{"formula": "Ca5In3La", "sg": "P6_3/mcm", "xc": "DFT (r2SCAN)", "V/N [Å^3/atom]": 32.1}
{"formula": "Fe2Co3Al", "sg": "P-3m1", "case": "double counting: fixed, bands: r2scan, kelvin: 600", "xc": "r2SCAN+DMFT at 600 K with a fixed double counting", "relative change in resistivity for a tenfold reduction in the assumed scattering rate [%]": 5, "paramagnetic-state power factor at 600 K from dynamical mean-field theory [μW/(cm K²)]": 1.6, "paramagnetic DMFT electronic thermal conductivity at 600 K [W/(m K)]": 9.2}
{"formula": "Sc3AuO", "sg": "I4/mcm", "xc": "DFT (r2SCAN)", "main component Vzz of the EFG tensor at O [×10²¹ V/m²]": 0.23, "EFG asymmetry (O)": 0.00, "unsigned quadrupole coupling constant (QCC) of O [MHz]": 0.144, "highest zero-field quadrupole resonance frequency of the O nuclei [MHz]": 0.043}
{"formula": "CaHf2O8W", "sg": "Cmmm", "xc": "DFT (r2SCAN)", "me* [m_e]": 1.20}
{"formula": "BrCdPZn", "sg": "Pna2_1", "xc": "r2SCAN+rVV10", "magnetic moment [μB per atom]": 0.00}
{"formula": "Mg4P2Ru5", "sg": "Pbam", "xc": "DFT (r2SCAN)", "R(450 nm) [%]": 41, "R(550 nm) [%]": 45, "R(633 nm) [%]": 45, "R(650 nm) [%]": 45}
{"formula": "C12H12O2S", "sg": "P1", "xc": "r2SCAN+rVV10", "E above hull [meV per atom]": 217, "cohesive energy per atom [eV/atom]": 4.90, "crystallographic density Dx [g/cm3]": 1.41}
{"formula": "OPb3Zr5", "sg": "P6_3/mcm", "xc": "DFT (r2SCAN)", "Zr RMS displacement per axis at 0 K [Å]": 0.038, "Pb RMS displacement per axis at 0 K [Å]": 0.030, "O RMS displacement per axis at 0 K [Å]": 0.068}
{"formula": "BaPt10Sr", "sg": "Pmmm", "xc": "DFT (r2SCAN)", "Ba 5p orbital occupancy per atom": 6.0, "Ba 5p-band center vs. EF (occupied states) [eV]": -12.54, "Pt 5d orbital occupancy per atom": 9.0, "Pt 5d-band center vs. EF (occupied states) [eV]": -3.06}
{"formula": "ScAlSe3", "sg": "Pnma", "case": "at 300 K", "xc": "r2SCAN+rVV10", "median group velocity of heat-carrying phonons along the direction of highest thermal conductivity [km s⁻¹]": 1.8, "median lifetime of phonons carrying heat along the best-conducting direction [ps]": 21}
{"formula": "PdRhTe", "sg": "Pnma", "xc": "DFT (r2SCAN)", "mean Pd Bader volume [Å³]": 17.8, "mean Rh Bader volume [Å³]": 16.4, "mean Te Bader volume [Å³]": 20.5}
{"formula": "Pd3Sb2", "sg": "Ibam", "case": "(010) facet, 10.9 Å thick film", "xc": "DFT (LDA)", "remark": "doubtful: it includes the strain energy of another functional's geometry", "γ_surf [J/m2]": 0.87}
{"formula": "LaOs2", "sg": "P63/mmc", "xc": "DFT (PBEsol)", "V/N [Å^3/atom]": 18.7, "lab value": "LaOs2 (Fd-3m): volume 19.29 Å³/atom (diffraction)"}
{"formula": "InPt2Sr5", "sg": "I4/mcm", "xc": "DFT (r2SCAN)", "elastic stiffness constant C11 [GPa]": 52.5, "elastic stiffness constant C12 [GPa]": 31.6, "elastic stiffness constant C13 [GPa]": 21.5, "elastic stiffness constant C33 [GPa]": 50.4, "elastic stiffness constant C44 [GPa]": 20.2, "elastic stiffness constant C66 [GPa]": 23.1}
{"formula": "Ge2Os", "sg": "C2/m", "xc": "DFT (r2SCAN)", "mean net atomic charge of Os from Bader analysis [e]": -0.65, "mean net atomic charge of Ge from Bader analysis [e]": 0.32}
{"formula": "Al2Cu6Zn", "sg": "C2/c", "xc": "DFT (r2SCAN)", "Cu 3d orbital occupancy per atom": 9.8, "Cu 3d-band center vs. EF (occupied states) [eV]": -3.67, "Zn 3d orbital occupancy per atom": 10, "Zn 3d-band center vs. EF (occupied states) [eV]": -7.83, "Al 3p orbital occupancy per atom": 2.8, "Al 3p-band center vs. EF (occupied states) [eV]": -4.32}